At the r2SCAN meta-GGA level, Ho3SbO3 (C2/m) shows an E_f of -3.17 eV/atom. At the r2SCAN+rVV10 level, Ba₂HfTe₄ (Cmmm, no. 65) shows an E_f of -1.50 eV/atom. According to r2SCAN meta-GGA, Cu₂BeSiS₄ (I4̄, no. 82) has an E_f of -0.74 eV/atom. At the PBE+U level, ScNi₆O₈ (P1̄, no. 2) shows an E_f of -1.36 eV/atom. At the r2SCAN+rVV10 level, Hg₅O₃Br (P1̄, no. 2) shows an E_f of -0.37 eV/atom. According to GGA-PBEsol, HfTaVC₂ (R3m, no. 160) has an E_f of -0.62 eV/atom. Experimentally, V2O5 (Pmmn) has a formation enthalpy of -1558 kJ/mol (298 K). At the r2SCAN meta-GGA level, V₂O₅ (C2, no. 5) shows an E_f of -2.44 eV/atom. At the r2SCAN meta-GGA level, Ti5ZnSb3 (P63/mcm) shows an E_f of -0.58 eV/atom. Measurements on BaCl2Ba(OH)2 (phase not stated) find a formation enthalpy of -1824.4 kJ/mol (298 K). At the r2SCAN meta-GGA level, Ba(OH)Cl (P6₃mc, no. 186) shows an E_f of -2.33 eV/atom. According to r2SCAN meta-GGA, LaGdMoO₆ (C222, no. 21) has an E_f of -3.15 eV/atom. According to r2SCAN meta-GGA, NdIrAsH (P4/nmm, no. 129) has an E_f of -0.87 eV/atom. Measurements on KFeO2 (Pbca) find a formation enthalpy of -691 kJ/mol (298 K, thermochemical tables). At the HSE06 hybrid DFT level, KFeO₂ (I4̄2d, no. 122) shows an E_f of -1.78 eV/atom. According to r2SCAN meta-GGA, Rb₂Br₃ClF₂ (I4mm, no. 107) has an E_f of -1.50 eV/atom. At the DFT-LDA level, L12 AgPt3 (Pm-3m) shows an E_f of 0.02 eV/atom. Experiment gives TiH2 (I4/mmm) a formation enthalpy of -144 kJ/mol, or -0.499 eV per atom (the most negative of five values that differ by 15%). According to GGA-PBEsol, tetragonal TiH₂ has an E_f of -0.60 eV/atom. At the r2SCAN+rVV10 level, RbTiBr₃ (Cmcm, no. 63) shows an E_f of -1.66 eV/atom. At the r2SCAN meta-GGA level, LiCuF4 (P21/c) shows an E_f of -2.19 eV/atom. According to r2SCAN+rVV10, Mg2SbI (R-3m) has an E_f of -0.66 eV/atom. At the r2SCAN meta-GGA level, IrBeSi (P4/nmm, no. 129) shows an E_f of -0.45 eV/atom. According to r2SCAN meta-GGA, Mg₂Rh₃Si (R3̄m, no. 166) has an E_f of -0.60 eV/atom. At the r2SCAN meta-GGA level, Li₃MnN₂ (Pn3̄m, no. 224) shows an E_f of -0.51 eV/atom. According to SevenNet-0+D3(BJ) (machine-learned potential), GaLuO₃ (C2/m, no. 12) has an E_f of -2.88 eV/atom. According to r2SCAN+D4, ZrTe₃ (P2₁/m, no. 11) has an E_f of -0.83 eV/atom. At the GGA-PBE level, MgZr₂Be₂ (P4/mbm, no. 127) shows an E_f of -0.06 eV/atom. According to r2SCAN meta-GGA, ThTi₂N₄ (P2/c, no. 13) has an E_f of -1.71 eV/atom. According to GGA-PBE, Y₂Hf₅O₁₃ (P1, no. 1) has an E_f of -3.49 eV/atom. At the r2SCAN+rVV10 level, Ca₂P₂S₆ (P2₁/c, no. 14) shows an E_f of -1.26 eV/atom. At the GGA-PBE level, CaLaIO6 (P-31c) shows an E_f of -1.81 eV/atom. At the r2SCAN meta-GGA level, calcite-type GaBO₃ shows an E_f of -2.34 eV/atom. According to r2SCAN meta-GGA, Mg₂Zn₃Se₅ (I4̄m2, no. 119) has an E_f of -1.08 eV/atom. At the r2SCAN+D4 level, HfONH (I4/m, no. 87) shows an E_f of -2.08 eV/atom. At the GGA-PBEsol level, ScGa₂AlO₆ (R3, no. 146) shows an E_f of -2.64 eV/atom.